compound & method & cell volume [Å³] \\
\hline
AuTl2 (CuAl2 type (C16), metastable, I4/mcm, Z = 4, splat cooled) & experiment & 277.4 \\
Sr2ZrMnO6 (double perovskite, Fm-3m, 40 atoms per cell) & experiment & 481.9 \\
WBe2 (MgZn2 type (C14), P63/mmc, Z = 4) & experiment & 124.1 \\
Al (fcc, Fm-3m, 4 atoms per cell, 293 K, 99.996% purity) & experiment & 66.4 \\
Pr2CuO4 (tetragonal, I4/mmm, Z = 2) & experiment & 189.9 \\
Ca3SiO5 (R, R3m, hexagonal axes, Z = 9, single crystal, stabilized with Sr, single-crystal X-ray diffraction) & experiment & 1077 \\
U (γ, bcc, Im-3m, 2 atoms per cell) & experiment & 43.8 \\
Rb3Bi (Na3As type, P63/mmc, 8 atoms per cell, low-temperature phase, below 503 K) & experiment & 409.1 \\
Rb2GeB4O9 (P21, Z = 4, 293 K, diffraction) & experiment & 869.3 \\
H5C3SN3 (P21/c, 48 atoms per cell, 150 K, diffraction) & experiment & 540.3 \\
BN (α-BN, graphite type, P-6m2, Z = 2) & experiment & 36.24 \\
Te (trigonal, P3121, 3 atoms per cell, 300 K) & experiment & 102 \\
CrO2 (rutile, P42/mnm, Z = 2, diffraction) & experiment & 57.07 \\
YbP3H6O6 (C2/m, Z = 4, 293 K, diffraction) & experiment & 820.4 \\
C9H8ClN2OS (P-1, 44 atoms per cell, 300 K, diffraction) & experiment & 487.1 \\
K2CsSc(PO4)2 (glaserite type, P-3m1, Z = 1) & experiment & 206.2 \\
LiMoAsO6 (P21, Z = 4, 298 K, diffraction) & experiment & 450.2 \\
PrP (NaCl type, Fm-3m, 8 atoms per cell, structure type probable) & experiment & 201.2 \\
PuCo2 (MgCu2 type, Fd-3m, Z = 8) & experiment & 357.2 \\
AuLu (CsCl type, Pm-3m, Z = 1, 298 K) & experiment & 42.71 \\
Pt2Sn3 (D5b, P63/mmc, Z = 2) & experiment & 210.4 \\
YMg (Pm-3m, Z = 1, diffraction) & experiment & 54.74 \\
Li3AlN2 (cubic, Ia-3, Z = 16) & experiment & 849.3 \\
CoSb3 (Im-3, Z = 8, diffraction) & experiment & 758.1 \\
CeSb (rocksalt, Fm-3m, 8 atoms per cell, x-ray diffraction) & experiment & 265.2 \\
WSF4 (Pca21, Z = 8, diffraction) & experiment & 883.3 \\
Ag (fcc, Fm-3m, 4 atoms per cell, 300 K, derived from recommended density) & experiment & 68.42 \\
KInS2 (TlSe type, I4/mcm, 16 atoms per cell, normal conditions) & experiment & 402.7 \\
FeCO3 (R-3c, hexagonal axes, 30 atoms per cell, single crystal, single-crystal X-ray diffraction) & experiment & 292.1 \\
Ca5Pb3 (Pb3Ca5 type (hP48), P63mc, 48 atoms per cell) & experiment & 1606 \\
LuAlB4 (Pbam, 24 atoms per cell, single crystal, 298 K, single-crystal X-ray diffraction) & experiment & 237.2 \\
ScZnPt (Cmcm, Z = 4, single crystal, single-crystal X-ray diffraction) & experiment & 204.4 \\